First-principles data

PBEsol+DMFT at 600 K, paramagnetic gives Sr2GdCu3O7 in Pmmm a m*/m_band (DMFT) of 2.35, a γ_DMFT per f.u. of 16.5 mJ/(mol K²), a largest DMFT instantaneous local moment m_inst along the spin quantisation axis of 0.89 Bohr magnetons, a maximum persistent local magnetic moment along one axis in the paramagnetic state (DMFT) of 0.34 Bohr magnetons and an E_g (DMFT, paramagnetic) of 0.0 eV.
r2SCAN+rVV10 gives AgIn5Se8 in C2 a VB1–VB2 splitting of 0.06 eV.
HSE06 predicts that MnInF5 in C2/c has an ε_∞ of 2.18, a real part of the refractive index of 1.47, a birefringence magnitude of 0.028, a normal-incidence reflectance below the band gap of 0.037 and an electronic polarisability of 6.96 Å³ per formula unit.
r2SCAN+rVV10 predicts that SrCaMnSe3 in Pnma has an average Bader volume per Sr atom of 19.3 Å3, an average Bader volume per Ca atom of 14.6 Å3, an average Bader volume per Mn atom of 13.8 Å3 and an average Bader volume per Se atom of 35.2 Å3.
r2SCAN predicts that amorphous B52Si22Al16Zn10 oxide (remark: a learned potential made the glass) has an ε(0) of 5.007.
PBEsol gives Ba8Si3GeO16 in Pm (remark: doubtful) a directional harmonic mean hole mass ⟨1/m_h*⟩⁻¹ of 2.704 m₀.
r2SCAN predicts that D023 MgAg3 in I4/mmm has an average Bader volume per Mg atom of 6.2 Å3 and an average Bader volume per Ag atom of 21.2 Å3.
r2SCAN predicts that the Sc 2p photoelectron line of zircon ScVO4 (reference: scandium, in space group 194) has a binding energy relative to the valence band maximum of 399.19 eV, a shift in binding energy of 0.89 eV, an initial-state contribution to the core-level shift of -1.57 eV and a core-level shift due to final-state effects of 2.46 eV.
r2SCAN predicts that CrTiS3 in R-3 has a saturation magnetisation μ_0M_s of 0.53 T and a spin polarization at the Fermi level of 100 %.
r2SCAN predicts that Ca2HfSnO6 in P21/c (at 300 K) has a frequency ω at which the normalized cumulative κ_L reaches 50% of 68 1/cm and a frequency ω at which the normalized cumulative κ_L reaches 90% of 214 1/cm.
r2SCAN predicts that Hf2TiZrN4 in P2/m has a density of 10.17 g/cc, an average nearest-neighbor distance of 2.229 Å, a lattice parameter a of 5.488 Å, a cell length b of 3.175 Å, a unit cell dimension c of 5.490 Å and a conventional unit cell angle β of 109.5 degrees.
r2SCAN with HSE06 band edges gives Co on Cu's site in Rb2Cu2TiS4 in P42/mcm (in the growth that favours it most) (remark: further charges may be stable) a formation energy in the +1 charge state with the Fermi level at the valence band maximum of -0.81 eV, a formation energy in the 0 charge state with the Fermi level at the valence band maximum of 0.01 eV, a formation energy in the -1 charge state with the Fermi level at the valence band maximum of 2.59 eV and a formation energy in the -2 charge state with the Fermi level at the valence band maximum of 6.00 eV.
r2SCAN gives a (010)-oriented surface of wurtzite-derived ZnTiN2 (top layer ZnTiN2, then ZnTiN2, pattern: 1 of 2 that end so) a Δz of surface N (positive away from the slab center) of -0.03 Å, a Δz of surface Ti (positive away from the slab center) of 0.01 Å and a Δz of surface Zn (positive away from the slab center) of -0.31 Å.
r2SCAN gives Eu2ThH8 in Immm a largest sphere-integrated spin magnetisation of 6.57 Bohr magnetons.
HSE06+D3 gives C4H6I2N2Zn in Cmcm (under an applied pressure of 2 GPa) an average volume per atom of 15.0 Å³/atom. Experiment gives C4H6I2N2Zn (Cmcm) at ambient pressure a volume of 17.37 Å³/atom (220 K, diffraction).
r2SCAN predicts that YScInGaN4 in Pm has an enthalpy of formation of -0.96 eV atom⁻¹.